DFT results

PbSnSe2 [R-3m] by GGA-PBEsol → atomic volume 27 Å³ per atom
GaInZnSe4 [I-4] by r2SCAN meta-GGA → atomic volume 26 Å³ per atom
Mg(ClO4)2 [C2/m] by r2SCAN meta-GGA → atomic volume 14 Å³ per atom [experimental value: Mg(ClO4)2 (P21/c): volume = 12.82 Å³/atom (296 K, diffraction)]
AlLaGe [I4_1md] by PET-OMat-S (machine-learned potential) → atomic volume 24 Å³ per atom [experimental value: volume = 23.23 Å³/atom (diffraction)]
CsYHgSe3 [Cmcm] by r2SCAN+rVV10 → atomic volume 31 Å³ per atom [experimental value: volume = 30.65 Å³/atom (153 K, diffraction)]
rock-salt SrS, +3.6% [111] uniaxial strain by DFT-LDA → atomic volume 26 Å³ per atom [experimental value: unstrained SrS (Fm-3m): volume = 27.27 Å³/atom (diffraction)]
MnCaAsF [P4/nmm] by r2SCAN meta-GGA → atomic volume 17 Å³ per atom
Hf2Si [I4/mcm] by GGA-PBEsol → atomic volume 18 Å³ per atom
Sc3Li2NaN3Cl3 [Cm] by r2SCAN meta-GGA → atomic volume 15 Å³ per atom
4H-Ag [P63/mmc], at 7.5 GPa by GGA-PBEsol → atomic volume 16 Å³ per atom [experimental value: Ag (P63/mmc) at ambient pressure: volume = 18.04 Å³/atom (diffraction)]
BiCsCl6 [R-3m] by r2SCAN+rVV10 → atomic volume 31 Å³ per atom
La3NdFe4O12 [Pm] by r2SCAN+U → atomic volume 12 Å³ per atom
SrCoSi [P4/nmm] by r2SCAN+rVV10 → atomic volume 22 Å³ per atom
Mg2Zr2C [P-3m1] by r2SCAN meta-GGA → atomic volume 20 Å³ per atom
MoSrO4 [P-4] by r2SCAN meta-GGA → atomic volume 15 Å³ per atom [experimental value: MoSrO4 (I41/a): volume = 14.59 Å³/atom (diffraction)]
cubic BiF3 by r2SCAN+rVV10 → atomic volume 11 Å³ per atom [experimental value: volume = 12.09 Å³/atom (295 K, diffraction)]